Simulation summary

AuAlSe₂ (space group I-42d)
functional: SevenNet-0 (machine-learned potential)
cell volume per atom: 25.4 A^3/atom

Zn₂Sn₂As₃Sb (space group C2)
functional: HSE
cell volume per atom: 26.9 A^3/atom

FeInV₂O₈ (space group Pnnm)
functional: r²SCAN+U
cell volume per atom: 12.8 A^3/atom

ScAgZn₂ (space group F-43m)
functional: MS-B86bl
cell volume per atom: 16.8 A^3/atom

La₃Ni₂O₆ (space group I4/mmm), at 4 gigapascals
functional: MACE-MPA-0 (machine-learned potential)
cell volume per atom: 14.0 A^3/atom
lab value: La3Ni2O6 (I4/mmm) at ambient pressure: volume = 13.83 Å³/atom (298 K, diffraction)

BaScB₂O₆ (space group R-3), -1% uniaxial deformation along [1-100]
functional: GGA-PBEsol
cell volume per atom: 12.9 A^3/atom

BeI2 (space group I41/acd)
functional: PBE0
remark: it relaxed far from the starting structure
cell volume per atom: 37.6 A^3/atom
lab value: volume = 33.01 Å³/atom (diffraction)

Cs₃KZn₂Cl₈ (space group P-3m1)
functional: r²SCAN+rVV10
cell volume per atom: 32.5 A^3/atom

Cr₃Co₇Ga₆ (space group P4/mmm)
functional: r²SCAN
cell volume per atom: 11.8 A^3/atom

C₄H₁₀ClN (space group Pnma)
functional: r²SCAN+rVV10
cell volume per atom: 8.8 A^3/atom
lab value: volume = 9.74 Å³/atom (200 K, diffraction)

Hf3Si2As4 (space group Pmmn)
functional: r²SCAN
cell volume per atom: 17.9 A^3/atom

SnSiP₂ (space group I-42d)
functional: GGA-PBEsol
cell volume per atom: 20.6 A^3/atom

LiCdIn₂Cl₅ (space group Cmc2₁)
functional: r²SCAN+rVV10
cell volume per atom: 25.6 A^3/atom

Pb3CdSe4 (space group R-3m)
functional: vdW-DF3-opt2
cell volume per atom: 27.5 A^3/atom

Sr₂MgHg₃ (space group Cm)
functional: HSE
cell volume per atom: 29.2 A^3/atom

Zr3Pd5 (space group P4/mmm), +2.25% uniaxial strain along [110]
functional: r²SCAN
cell volume per atom: 17.8 A^3/atom

Ta₂Ru₆Al₃Zn (space group I4mm)
functional: r²SCAN
cell volume per atom: 14.2 A^3/atom

Cr3Rh4 (space group I4/mmm), -3% biaxial strain in the (001) plane
functional: GGA-PBEsol
cell volume per atom: 12.2 A^3/atom

YSF (space group Pnma), (001) in-plane biaxial strain of -1%
functional: r²SCAN+D3(BJ)
cell volume per atom: 19.9 A^3/atom
lab value: unstrained YSF (P63/mmc): volume = 19.88 Å³/atom (diffraction)

ScTi9N9 (space group P-1)
functional: r²SCAN
cell volume per atom: 10.1 A^3/atom

FeAl₅Cd (space group Ama2)
functional: GGA-PBEsol
cell volume per atom: 15.6 A^3/atom

AuCd₄ (space group I4/mmm)
functional: r²SCAN
cell volume per atom: 20.6 A^3/atom

K2CaSi4O10 (space group P-1)
functional: r²SCAN+rVV10
cell volume per atom: 14.9 A^3/atom

Ba₄OS₃ (space group Pmm2)
functional: r²SCAN+rVV10
cell volume per atom: 30.1 A^3/atom